r²SCAN gives Li2SmNd (space group Fm-3m) an atomic volume of 31.1 Å³/atom.
LDA+SOC gives MgZnSe2 (space group P3m1) an atomic volume of 23.5 Å³/atom.
r²SCAN predicts that ZrTaN₃ (zirconium tantalum nitride) (space group R3c) has an atomic volume of 12.1 Å³/atom.
r²SCAN predicts that LaRh₃B (lanthanum rhodium boride) (space group Pm-3m) has an atomic volume of 15.4 Å³/atom. Experimentally, it has a volume of 15.42 Å³/atom (diffraction).
r²SCAN predicts that YbAl₂Ge₂ (ytterbium aluminum germanide) (space group P-3m1) has an atomic volume of 20.8 Å³/atom. Experimentally, YbAl2Ge2 (P-3m1) has a volume of 21.34 Å³/atom (293 K, diffraction).
GGA-PBE predicts that HfZrC₂ (hafnium zirconium carbide) (space group P4/mmm) has an atomic volume of 12.8 Å³/atom.
r²SCAN gives Pr4Ni3O10 (space group I4/mmm) an atomic volume of 11.8 Å³/atom.
GGA-PBE predicts that AlB2-type CaB₂ has an atomic volume of 12.2 Å³/atom.
r²SCAN predicts that Sr₂CoMnO₅ (strontium cobalt manganese oxide) (space group Pmc2₁) has an atomic volume of 13.1 Å³/atom.
r²SCAN+rVV10 gives ThP₂S₆ (space group P4₂/m) an atomic volume of 26.2 Å³/atom.
r²SCAN+rVV10 gives KNaSb₂S₄ (space group P2₁) an atomic volume of 25.9 Å³/atom.
r²SCAN predicts that LiCoNbSe₄ (lithium cobalt niobium selenide) (space group R3m) has an atomic volume of 19.0 Å³/atom.
r²SCAN gives CdTh(PO4)2 (space group P-1) an atomic volume of 11.8 Å³/atom.
r²SCAN gives HfMoP (hafnium molybdenum phosphide) (space group P-62m) an atomic volume of 15.6 Å³/atom.
GGA-PBE predicts that hcp Tc (space group P6₃/mmc) has an atomic volume of 14.4 Å³/atom. Measurements on it find a volume of 14.30 Å³/atom (diffraction).
PET-OMAD-S (machine-learned potential) gives K2PtCl6-type Rb₂TiCl₆ an atomic volume of 27.0 Å³/atom. Experimentally, it has a volume of 27.13 Å³/atom (diffraction).
PET-MAD-S 1.6 (machine-learned potential) gives NaCl-type SnAs an atomic volume of 23.9 Å³/atom.
DFT-LDA predicts that Na₂HgO₂ (sodium mercury oxide) (space group I4/mmm) (under an applied pressure of 7.5 GPa) has an atomic volume of 13.0 Å³/atom. Experimentally, Na2HgO2 (I4/mmm) at ambient pressure has a volume of 15.58 Å³/atom (diffraction).
r²SCAN gives Pb(SCN)2 (space group P-4m2) an atomic volume of 20.4 Å³/atom. In the lab, Pb(SCN)2 (C2/c) shows a volume of 18.62 Å³/atom (diffraction).
GGA-PBEsol predicts that intermetallic BaAl₄ (space group I4/mmm) has an atomic volume of 22.9 Å³/atom.
r²SCAN+rVV10 predicts that SnSiS₃ (space group Pna2₁) has an atomic volume of 24.7 Å³/atom.
r²SCAN+rVV10 predicts that Pt₂AgH (platinum silver hydride) (space group P-3m1) has an atomic volume of 12.4 Å³/atom.
r²SCAN+rVV10 predicts that Na₅LiB₂P₄ (space group P2₁) has an atomic volume of 21.1 Å³/atom.
GGA-PBEsol predicts that BaMg₂As₂ (barium magnesium arsenide) (space group C2/m) has an atomic volume of 26.4 Å³/atom.